We ran r²SCAN on Ba3 O9 W1 Y2 [Immm] and found that its mass density is 6.54 g/cm³.

When a film of hexagonal Hf₅Ge₃ (0001) on antifluorite Be₂C (111) is calculated with r²SCAN+rVV10 (remark: this method failed a lab check: work of separation), the W_sep is 1.86 J/m2.

We ran LDA on antifluorite Rb₂O and found that its computed smallest direct gap is 2.398 eV.

When WIr2Pt [Ama2] is calculated with r²SCAN, the 44 component of the elastic stiffness tensor in Voigt notation is 181 GPa, the 55 component of the elastic stiffness tensor in Voigt notation is 105 GPa and the 66 component of the elastic stiffness tensor in Voigt notation is 136 GPa.

When Cu1 Eu2 O14 S2 Te2 [P1̄] is calculated with r²SCAN+U, the nearest-neighbour bond length d(S–O) is 1.46 Å, the nearest-neighbour bond length d(Te–O) is 1.89 Å, the nearest-neighbour bond length d(Cu–O) is 1.94 Å and the nearest-neighbour bond length d(Eu–O) is 2.34 Å.

We ran LDA on As1 Ga4 In2 N1 P4 [P1] and found that its heat of formation is -0.32 eV per atom.

In the lab, Li1 Nb1 O3 (R3c) shows a volume of 10.62 Å³/atom (293 K, diffraction). When Li1 Nb1 O3 [P1̄] is calculated with PET-MAD-S 1.6 (machine-learned potential), the atomic volume is 12.2 Å3/atom.

We ran r²SCAN+rVV10 on CH₆Br₃MnP [P1] and found that its per-atom electron population of the occupied Br(4p) states is 5.6 and its Br 4p-band center vs. VBM (occupied states) is -2.13 eV.

When Al (111)/fluorite-type SrF₂ (110) is calculated with r²SCAN+rVV10 with HSE06 band edges, the n-type Schottky barrier height is 2.76 eV.

We ran r²SCAN on Pt1 Rh5 [Amm2] and found that its magnitude of the Pt spin magnetic moment with spin-orbit coupling is 0.16 μB and its total spin magnetic moment with spin-orbit coupling is 1.37 μB per formula unit.

When conduction electrons in S4 Sn3 [C2/m] is calculated with r²SCAN + SOC (remark: The undoped crystal's own electrons and holes change the coefficient by 10 μV/K or more up to 10¹⁸ per cm³ at 600 K and up to 10¹⁹ at 900 K, and the second set's often at heavier doping and lower temperature too. Those values hang on the gap, and on giving electrons and holes the same relaxation time. r2SCAN usually makes a gap too narrow. HSE06 gives these bands a gap of 0.73 eV), the 900 K Seebeck coefficient when doped to 1e+18 carriers per cubic centimeter is -186 μV K⁻¹, the 900 K Seebeck coefficient when doped to 1e+19 carriers per cubic centimeter is -325 μV K⁻¹, the 900 K Seebeck coefficient when doped to 1e+20 carriers per cubic centimeter is -216 μV K⁻¹ and the 900 K Seebeck coefficient when doped to 1e+21 carriers per cubic centimeter is -123 μV K⁻¹.

When Cd1 Cs1 Se3 Tb1 [Cmcm] is calculated with r²SCAN and r²SCAN+rVV10, the electronic dielectric constant is 5.14, the ε_ionic is 6.27, the optical index n is 2.27, the linear birefringence is 0.325, the reflectivity below the band gap is 0.150 and the electronic part of the polarisability (αel) is 25.8 Å³ per formula unit.

We ran r²SCAN+rVV10 on Au1 Cu1 Se1 [Cmme] and found that its mass density is 9.63 g/cm³, its E_hull (compound itself excluded from the hull) is 153 meV per atom, its cohesive energy of the solid is 3.52 eV per atom and its electronic density of states at the Fermi level N(EF) is 0.08 per eV per atom.

When a B vacancy (VB) in c-BAs is calculated with HSE06 (remark: shallow levels aren't counted), the highest charge state in which the defect is stable is 0 e and the q_min (most negative stable charge) is -3 e.

We ran r²SCAN+rVV10 on PdC₆N₂H₁₈Cl₂ [C2/m] and found that its nearest-neighbour bond length d(N–H) is 1.02 Å, its nearest-neighbour bond length d(H–C) is 1.09 Å, its nearest-neighbour bond length d(N–Pd) is 2.04 Å and its nearest-neighbour bond length d(Pd–Cl) is 2.30 Å.

When Mg1 O6 Y2 Zr1 [P2₁/c] (absolute temperature 600 K) is calculated with r²SCAN, the κ_lat is 2.0 W m-1 K-1, the isotopically pure lattice thermal conductivity is 2.0 W m-1 K-1, the lattice thermal conductivity at a grain size of 100 nm is 1.8 W m-1 K-1, the thermal diffusivity α (lattice only) is 0.62 mm²/s, the ρc_v is 3.18 MJ/(m³ K) and the mode-heat-capacity-weighted average anharmonic linewidth as a percentage of frequency is 6.9.

We ran optB88-vdW on a film with its surfaces parallel to the (110) planes of Al4 Ba1 Ga2 (≈9-Å-thick layer, indices in the ordered crystal's lattice basis) and found that its workfunction is 4.18 eV.

When SrNb2O6 (P21/c) is measured, the band gap is 4.18 eV (powder, UV-vis diffuse reflectance absorption edge). When monoclinic SrNb₂O₆ is calculated with GW (G0W0 from r²SCAN), the computed energy band gap is 4.87 eV.

We ran r²SCAN on the (10-1) surface of HBO2 [P21] and found that its surface energy γ is 0.26 J/m2.

When Cs1 Hg1 O8 S2 [P3̄] is calculated with HSE06, the max. abs. magnetic moment per O atom (within atomic spheres) is 0.12 μB and the max. abs. magnetic moment per Hg atom (within atomic spheres) is 0.10 μB.

When Be1 Hg1 S2 [Pna2₁] (absolute temperature 300 K) is calculated with r²SCAN, the upper cut-off frequency enclosing 50% of the integrated spectral thermal conductivity κ(ω) is 30 cm-1 and the upper cut-off frequency enclosing 90% of the integrated spectral thermal conductivity κ(ω) is 189 cm-1.

We ran r²SCAN on Ga1 Hg1 La1 [P6₃/mmc] and found that its D(E) averaged from about 0.2 eV below to about 0.2 eV above EF is 0.623 states/eV per atom.

When Ca1 Cl6 Pt1 [C2/c] is calculated with r²SCAN+rVV10, the computed minimum direct band gap is 2.20 eV and the computed electronic band gap Eg with SOC included is 2.20 eV.

When Hf1 Pd6 Sc1 [Fm3̄m] is calculated with r²SCAN, the atomic volume is 15.7 Å3/atom.